Calculated properties

Experiment gives NaN3 (R-3m) a standard entropy of 96.86 J/(mol K) (298 K).
Q: What does self-consistent phonons (a learned potential corrected by PBEsol, on DFT's structure as the potential relaxed it when warm) give for sodium azide (NaN3) (P6_3/mmc) (temperature: 300)?
A: The phonon entropy S_ph (300 K, SCPH, PBEsol-corrected machine-learning force field) is 92.4 J/(mol K).

Task: estimate the a learned potential, quasi-harmonic to first order, at constant pressure, on a structure that the potential relaxed and DFT didn't result for PrNi2As2 (I4/mmm).
Answer: constant-pressure heat capacity at 300 K from a machine-learning potential 121.0 J/(mol K)

Task: estimate the PBEsol, quasi-harmonic to first order, at constant pressure result for AlSiS4 (C2/m).
Answer: isobaric heat capacity C_p at 300 K (PBEsol) 126.6 J/(mol K)

Task: estimate the GGA-PBEsol result for ilmenite-type potassium metaantimonate (KSbO3).
Answer: min. optical phonon freq. at Γ (imag. as negative) 130.5 cm-1, mean coefficient of linear thermal expansion at T = 300 K 11.53 10⁻⁶/K, Grüneisen constant γ at 300 K 1.082, Cp (300 K) 98.35 J/(mol K) and entropy at 298.15 K 107.80 J/(mol K)

Q: What does GGA-PBEsol give for PdAuSn (I4/mmm)?
A: The min. optical phonon freq. at Γ (imag. as negative) is 54.80 cm-1, the mean coefficient of linear thermal expansion at T = 300 K is 13.75 10⁻⁶/K, the Grüneisen constant γ at 300 K is 2.368, the Cp (300 K) is 76.14 J/(mol K) and the entropy at 298.15 K is 135.06 J/(mol K).

Task: estimate the GGA-PBEsol result for TlLuS2 (R-3m).
Answer: min. optical phonon freq. at Γ (imag. as negative) 43.35 cm-1, mean coefficient of linear thermal expansion at T = 300 K 16.89 10⁻⁶/K, CTE perpendicular to c at 300 K 11.90 10⁻⁶/K, α_c at 300 K 26.86 10⁻⁶/K, Grüneisen constant γ at 300 K 1.659 and Cp (300 K) 96.96 J/(mol K)

Task: estimate the a learned potential, harmonic, on a structure that the potential relaxed and DFT didn't result for Ta4NiBeH3 (C2) (element: H).
Answer: upper-to-lower edge frequency ratio of the lowest phonon band gap (machine-learning potential, 1 if no gap) 1.05, zero-point vibrational energy (ZPVE) from a machine-learning interatomic potential 102.2 meV atom⁻¹, vibrational contribution to the entropy at T = 298 K (ML potential) 192.6 J/(mol K), average vibrational frequency of H from a machine-learning potential 1246 cm-1 and one-dimensional root-mean-square displacement of hydrogen at 298 K (MLIP) 0.126 angstrom

Q: What does PBEsol, harmonic give for SrBeGe (P63/mmc) (element: Ge)?
A: The ω_upper/ω_lower for the first phonon band gap (PBEsol, 1 if none) is 1.63, the E_ZPE from PBEsol phonons is 40.4 meV atom⁻¹, the phonon entropy at 298 K calculated with the PBEsol functional is 91.2 J/(mol K), the constant-volume heat capacity at 298 K (PBEsol, harmonic approximation) is 66.6 J/(mol K), the average Ge vibrational frequency (PBEsol) is 142 cm-1 and the single-axis r.m.s. vibration amplitude of germanium at 298 K calculated with the PBEsol functional is 0.088 angstrom.

Task: estimate the PET-OMAD-S (machine-learned potential) result for Ga2BAs2Sb (I-4m2).
Answer: min. optical phonon freq. at Γ (imag. as negative) 63.04 cm-1, mean coefficient of linear thermal expansion at T = 300 K 6.791 10⁻⁶/K, Grüneisen constant γ at 300 K 0.860, Cp (300 K) 134.22 J/(mol K) and entropy at 298.15 K 182.28 J/(mol K)

Task: estimate the a learned potential, harmonic, at constant volume, on a structure that the potential relaxed and DFT didn't result for YSnGe (Cmcm) (element: Sn).
Answer: harmonic phonon heat capacity at 298 K calculated with a machine-learned potential 72.0 J/(mol K)

Task: estimate the r2SCAN+rVV10, harmonic result for Pd3W4Se4S10 (C2).
Answer: ω_upper/ω_lower of the lowest phonon gap (r2SCAN, 1 if none) 1.14, zero-point energy (r2SCAN) 45.4 meV atom⁻¹ and r2SCAN vibrational entropy at 298 K 550 J/(mol K)

Task: estimate the PET-OMAD-S (machine-learned potential) result for half-Heusler MgPtSb (F-43m).
Answer: min. optical phonon freq. at Γ (imag. as negative) 137.2 cm-1, mean coefficient of linear thermal expansion at T = 300 K 13.17 10⁻⁶/K, Grüneisen constant γ at 300 K 1.969, Cp (300 K) 72.72 J/(mol K) and entropy at 298.15 K 110.13 J/(mol K)

Q: What does PBEsol, quasi-harmonic to first order, at constant pressure, with the electrons' part, if any give for HfZr5 (P-62m)?
A: The isobaric heat capacity C_p at 300 K (PBEsol) is 150.0 J/(mol K).

Task: estimate the r2SCAN+rVV10, quasi-harmonic to first order, at constant pressure result for cesium hexachlororhenate (Cs2ReCl6) (Fm-3m).
Answer: C_P (r²SCAN, T = 300 K) 222.3 J/(mol K)

Q: What does a learned potential, harmonic, at constant volume, on a structure that the potential relaxed and DFT didn't give for LiBF4 (Cmcm)?
A: The harmonic phonon heat capacity at 298 K calculated with a machine-learned potential is 102.6 J/(mol K).

Task: estimate the PBEsol, quasi-harmonic to first order, at constant pressure, with the electrons' part, if any result for Mg2Ir3Ge (P63/mmc).
Answer: isobaric heat capacity C_p at 300 K (PBEsol) 147.6 J/(mol K)

Task: estimate the a learned potential, harmonic, at constant volume, on a structure that the potential relaxed and DFT didn't result for WGeSi (P4/nmm) (element: Ge).
Answer: harmonic phonon heat capacity at 298 K calculated with a machine-learned potential 67.2 J/(mol K)

Q: What does a learned potential, harmonic, at constant volume, on a structure that the potential relaxed and DFT didn't give for barium pernitride (BaN2) (I4/mmm)?
A: The harmonic phonon heat capacity at 298 K calculated with a machine-learned potential is 60.0 J/(mol K).

Experimentally, LiCl (Fm-3m) has a linear thermal expansion coefficient of 44.8 10⁻⁶/K (crystallites supported on Dy2O3/MgO catalyst, from shift of d-values below melting, high-temperature XRD), a heat capacity of 47.99 J/(mol K) (298 K) and a standard entropy of 59.29 J/(mol K) (NaCl type, 298 K).
Q: What does GGA-PBEsol give for B1 lithium chloride (LiCl)?
A: The mean coefficient of linear thermal expansion at T = 300 K is 40.93 10⁻⁶/K, the Cp (300 K) is 48.96 J/(mol K) and the entropy at 298.15 K is 57.28 J/(mol K).

Q: What does r2SCAN+D4, quasi-harmonic to first order, at constant pressure give for Al2Si3O8(OH)2·H2O (P1)?
A: The C_P (r²SCAN, T = 300 K) is 282 J/(mol K).

Task: estimate the PET-OMAD-S (machine-learned potential) result for L10 NiZn.
Answer: min. optical phonon freq. at Γ (imag. as negative) 219.8 cm-1, mean coefficient of linear thermal expansion at T = 300 K 11.57 10⁻⁶/K, Grüneisen constant γ at 300 K 1.657, Cp (300 K) 47.36 J/(mol K) and entropy at 298.15 K 60.12 J/(mol K)

Q: What does GGA-PBEsol give for L12 Pt3Sn (Pm-3m) (at 12 GPa)?
A: The min. optical phonon freq. at Γ (imag. as negative) is 105.8 cm-1, the mean coefficient of linear thermal expansion at T = 300 K is 8.238 10⁻⁶/K, the Grüneisen constant γ at 300 K is 2.761, the Cp (300 K) is 99.28 J/(mol K) and the entropy at 298.15 K is 160.84 J/(mol K).

Task: estimate the PBEsol, harmonic, at constant volume result for La7Lu (Fm-3m).
Answer: constant-volume heat capacity at 298 K (PBEsol, harmonic approximation) 197.6 J/(mol K)

Q: What does PBEsol+DMFT at 600 K give for KRhO3 (Pm-3m) (double counting: following, kelvin: 600)?
A: The magnetic-ion contribution to the states at the poorer edge of the DMFT gap (0 if there is no gap or a wide band sets it) is 0.0 % and the electronic heat capacity coefficient by DMFT is 29.5 mJ/(mol K²).

As measured, SrVO3 (Pm-3m) has a Sommerfeld coefficient of 8.2 mJ/(mol K²) (from about 0.5 to 20 K, by heat-pulse calorimetry, on a polycrystal).
Task: estimate the PBEsol+DMFT at 1200 K with U = 12 eV and J = 1.28 eV, paramagnetic result for cubic perovskite SrVO3 (u: 12.0, j: 1.28, double counting: following, kelvin: 1200).
Answer: DMFT bandgap E_g in the PM phase 0.0 eV, DMFT quasiparticle mass enhancement m*/m_b 2.2, linear specific-heat coefficient γ (DMFT, per f.u.) 9.7 mJ/(mol K²), largest long-time local moment (z component, paramagnetic DMFT) 0.9 Bohr magnetons and largest equal-time local moment ⟨m_z²⟩^(1/2) from dynamical mean-field theory (DMFT) 1.71 Bohr magnetons

Q: What does PET-OMAD-S (machine-learned potential) give for half-Heusler MgNiBi?
A: The min. optical phonon freq. at Γ (imag. as negative) is 157.5 cm-1, the mean coefficient of linear thermal expansion at T = 300 K is 14.13 10⁻⁶/K, the Grüneisen constant γ at 300 K is 1.524, the Cp (300 K) is 72.36 J/(mol K) and the entropy at 298.15 K is 106.77 J/(mol K).

Task: estimate the PBEsol, quasi-harmonic to first order, at constant pressure, with the electrons' part, if any result for CuZn3 (Pnma).
Answer: isobaric heat capacity C_p at 300 K (PBEsol) 100.4 J/(mol K)

Q: What does a learned potential, harmonic, on a structure that the potential relaxed and DFT didn't give for LaRe4Ge2 (Cmmm) (element: Ge)?
A: The upper-to-lower edge frequency ratio of the lowest phonon band gap (machine-learning potential, 1 if no gap) is 1, the zero-point vibrational energy (ZPVE) from a machine-learning interatomic potential is 30.0 meV atom⁻¹, the vibrational contribution to the entropy at T = 298 K (ML potential) is 235.2 J/(mol K), the average vibrational frequency of Ge from a machine-learning potential is 200 cm-1 and the one-dimensional root-mean-square displacement of germanium at 298 K (MLIP) is 0.062 angstrom.

Experimentally, ScPO4 (I41/amd) has a linear thermal expansion coefficient of 5.5 10⁻⁶/K (zircon, 293 to 1473 K, average over axes, high-temperature XRD), a linear thermal expansion coefficient of 8.4 10⁻⁶/K (zircon, along c, 293 to 1473 K, high-temperature XRD) and a heat capacity of 93.05 J/(mol K) (298 K).
Q: What does PET-OMAD-S (machine-learned potential) give for zircon-type ScPO4 (I41/amd)?
A: The min. optical phonon freq. at Γ (imag. as negative) is 119.1 cm-1, the mean coefficient of linear thermal expansion at T = 300 K is 5.139 10⁻⁶/K, the CTE perpendicular to c at 300 K is 4.429 10⁻⁶/K, the α_c at 300 K is 6.561 10⁻⁶/K, the Grüneisen constant γ at 300 K is 0.896 and the Cp (300 K) is 99.00 J/(mol K).

Task: estimate the GGA-PBEsol result for BaMg2P2 (P-3m1).
Answer: min. optical phonon freq. at Γ (imag. as negative) 106.6 cm-1, mean coefficient of linear thermal expansion at T = 300 K 11.70 10⁻⁶/K, CTE perpendicular to c at 300 K 10.66 10⁻⁶/K, α_c at 300 K 13.79 10⁻⁶/K, Grüneisen constant γ at 300 K 1.247 and Cp (300 K) 115.50 J/(mol K)

Task: estimate the r2SCAN, harmonic result for OsSbS (P21/c) (element: Sb).
Answer: ω_upper/ω_lower of the lowest phonon gap (r2SCAN, 1 if none) 1.27, zero-point energy (r2SCAN) 41.6 meV atom⁻¹, r2SCAN vibrational entropy at 298 K 81.6 J/(mol K), antimony phonon band centre ω_av (r2SCAN) 168 cm-1, r²SCAN average force constant of antimony 221 N/m and RMS displacement of Sb along one axis at 0 K (r2SCAN) 0.0304 angstrom

Task: estimate the PET-OMAD-S (machine-learned potential) result for La4O4SeS (C2/m).
Answer: mean coefficient of linear thermal expansion at T = 300 K 10.12 10⁻⁶/K, Grüneisen constant γ at 300 K 1.496, Cp (300 K) 230.8 J/(mol K) and entropy at 298.15 K 309.8 J/(mol K)